antiperovskite Ca3SnO in Pm-3m, -4.5% uniaxial strain along [111]
functional: DFT-r2SCAN
atomic volume: 22 A^3/atom
experimental value: unstrained Ca3SnO (Pm-3m): volume 22.59 Å³/atom (diffraction)

wurtzite aluminum nitride, As_N
functional: r2SCAN with HSE06 band edges
(+3/+2) charge transition level above the VBM: 0.37 eV
(+3/+2) charge transition level below the CBM: 5.23 eV
(+2/+1) charge transition level above the VBM: 0.77 eV
(+2/+1) charge transition level below the CBM: 4.83 eV
(+1/0) charge transition level above the VBM: 1.45 eV
donor ionization energy (+1/0): 4.15 eV

VMnFeCo(1 1 0) slab in F-43m, 6.0 Å thick film
functional: DFT-PBEsol
remark: doubtful
work function Φ: 4.8 eV

Mg2Ag2Ga in C2/m
functional: DFT-r2SCAN
interband ε2 at 0.5 eV: 94
interband ε2 at 0.75 eV: 61
interband ε2 at 1 eV: 43
interband ε2 at 1.25 eV: 35
interband ε2 at 1.5 eV: 26
interband ε2 at 2 eV: 23

a-Hf0.6Ti0.4O2/single-layer MoSe2
functional: r2SCAN with hybrid band edges
remark: a learned potential made the glass; this method failed its lab check
electron injection barrier: 0.868 eV
hole injection barrier: 2.665 eV

V8Co in I4/mmm
functional: DFT-r2SCAN
ΔHf: -0.1 eV atom⁻¹

Mg4PdAg2 in R-3m
functional: DFT-r2SCAN
principal component of the electric field gradient at the palladium site: -0.80 ×10²¹ V/m²
EFG asymmetry parameter η at the Pd site: 0.00
size of the Pd NMR quadrupolar coupling CQ: 12.8 MHz
frequency of the uppermost Pd NQR line: 3.84 MHz
principal component of the electric field gradient at the silver site: -1.27 ×10²¹ V/m²
EFG asymmetry parameter η at the Ag site: 0.00

HfPtCuIn(1 1 0) slab in F-43m, 4.6 Å thick film
functional: DFT (LDA)
remark: doubtful: it includes the strain energy of another functional's geometry
γ_surf: 1.9 J m⁻²

NbW2MoSi8 in Cmmm
functional: r2SCAN+SOC
average DOS within approximately ±0.4 eV of the Fermi level: 0.203 states/eV per atom

ZnBeTe2 in I-42d, electrons
functional: r2SCAN+SOC
S (300 K, doping 1e+18 cm⁻³): -456 μV/K
S (300 K, doping 1e+19 cm⁻³): -262 μV/K
S (300 K, doping 1e+20 cm⁻³): -106 μV/K
S (300 K, doping 1e+21 cm⁻³): -57 μV/K

Fe3CoAs4 in Pm
functional: DFT-r2SCAN
average Bader charge of Fe: 0.48 e
average Bader charge of Co: 0.19 e
average Bader charge of As: -0.41 e

BaTiSe3 in P4mm
functional: DFT-HSE06
average DOS within approximately ±0.2 eV of the Fermi level: 0.051 states/eV per atom

ordered W0.25Mo0.75 in P2/m, uniaxial strain ε = +1.5% along [001]
functional: DFT-r2SCAN
average DOS within approximately ±0.2 eV of the Fermi level: 0.530 states/eV per atom
avg. Fermi velocity vF: 7.500 10⁵ m/s
energy difference ΔE with respect to the unstrained lattice: 3.697 meV/atom
longitudinal stress in uniaxial tension (+) or compression (−): 5.128 GPa

silver arsenate in R3c, uniaxial strain ε = -1% along [11-20]
functional: MACE-MPA-0 (machine-learned potential)
energy difference ΔE with respect to the unstrained lattice: 0.136 meV/atom
longitudinal stress in uniaxial tension (+) or compression (−): -0.268 GPa

MgTiAu2 in Fm-3m
functional: DFT-r2SCAN
unscreened Drude plasma energy: 4.80 eV
lowest plasmon frequency: 11.22 eV
solar energy absorption of an opaque layer: 45 %
visible light transmittance of a 10 nm film: 34 %
average imaginary part of the interband relative permittivity (800–2500 nm): 29

NbV2W in P4/mmm
functional: DFT-r2SCAN
(ρλ)_max (worst transport axis): 9.96 ×10⁻¹⁶ Ω m²